BaAgTlCl6 (space group P312, no. 149) by r2SCAN+rVV10 shifted to the HSE06 gap -> calculated E_onset − E_g 0.33 eV, absorption threshold for vertical transitions at α = 10 μm⁻¹ 3.81 eV, linear absorption coefficient (direct transitions, 589 nm) 0.00 per μm, limiting efficiency of a 0.5-micrometre-thick solar cell based on the direct absorption spectrum 4.1 %
ZnAl (space group P4/mmm), (110) surface, 11.9 Å film by DFT-PBEsol -> surface energy per unit area 1.06 J m⁻²
2H-CuYO2, substitutional Zr on the Y site by r2SCAN with HSE06 band edges -> PL FWHM (300 K, hole capture, initial charge -1) 0.53 eV
Sr2RhAu3Sn4 (space group P-4m2) by DFT-r2SCAN -> DOS at E_F with SOC 0.49 per eV per atom
NbTa2CN2 (space group P3m1, no. 156) by DFT-HSE06 -> density of states within about 0.2 eV of the Fermi energy 0.325 states/eV per atom
Ca2AgAl3 (space group P63/mmc) by DFT-r2SCAN -> bulk elastic modulus 63 GPa
Zn3BeTe4 (space group P-4m2, no. 115), -1.2% biaxial strain in the (100) plane by SevenNet-l3i5 (machine-learned potential) -> cell volume per atom 27.5 Å3/atom
I4/mcm KN3(100) on R-3m Al4C3(0001) by r2SCAN+rVV10 -> separation work 0.41 J m⁻², shortest interatomic distance across the interface 2.18 Å, interface dipole Δ -1.04 eV
SnInAu2 (space group Pmmn, no. 59) by DFT-r2SCAN -> partial DOS of Au 5d states at E_F per eV and Au atom 0.072, partial DOS of In 5s states at E_F per eV and In atom 0.094, partial DOS of In 5p states at E_F per eV and In atom 0.31, partial DOS of Sn 5s states at E_F per eV and Sn atom 0.075, partial DOS of Sn 5p states at E_F per eV and Sn atom 0.41
Ir4MnY2Si3 (space group P-4m2, no. 115) by DFT-r2SCAN -> modulus of the Mn atomic spin moment with SO coupling 3.34 μB
Gd(C2H3O2)2(HCO2)·2H2O (space group P21/m, no. 11) by PBEsol ΔSCF, scaled to measurement -> estimated lowest 4f→5d absorption energy of Ce³⁺ 3.65 eV
Ni2Pt2V (space group C2/m, no. 12) by DFT-r2SCAN -> calculated density 14.41 g/cc, ⟨d_NN⟩ 2.567 Å, a 8.303 Å, unit-cell parameter b 3.690 Å, cell parameter along the c axis 5.875 Å, interaxial angle β in the conventional cell 134.4 degrees
Li4NiFe3(PO4)4 (space group Pm) by r2SCAN+U -> shear modulus 54 GPa, elastic modulus (E) 139 GPa
ZrAgYS4 (space group Imma, no. 74) by DFT-PBEsol -> lowest optical phonon frequency at Γ (imaginary shown as negative) 45.84 cm^-1, average lattice thermal conductivity at 300 K 2.260 W/m·K, lattice thermal conductivity (κ_xx + κ_yy + κ_zz)/3 at 300 K with one isotope per element 2.265 W/m·K
marcasite-type RuAs2 (space group Pnnm) by DFT-r2SCAN -> temperature derivative of thermal pressure in the a direction at 300 K 3.6 MPa/K, compressive thermal stress along b per unit temperature rise in a fixed cell at 300 K 3.6 MPa/K, ∂P_c/∂T at constant strain at 300 K 2.6 MPa/K
Al3Ga2As5 (space group Cm, no. 8) by r2SCAN+D4 -> hole effective mass (harmonic mean over directions) 0.216 m_0